Tm3Sb5O12 (I-43m) by r²SCAN -> r2SCAN high-frequency relative permittivity 4.68
Ag₂ZnSiSeS₃ (Cm, No. 8) by r²SCAN -> r2SCAN high-frequency relative permittivity 6.22
Ca₂La₂MgTi₃O₁₂ (P1̄, No. 2) by r²SCAN -> r2SCAN high-frequency relative permittivity 5.12
AlPO₄ (I4̄, No. 82) by r²SCAN -> r2SCAN high-frequency relative permittivity 2.34 [measured: AlPO4 (P3221): electronic permittivity 2.32 (in the basal plane, optical value quoted from Weber's handbook)]
Zn2P2O7 (C2/c) by r²SCAN -> r2SCAN high-frequency relative permittivity 2.89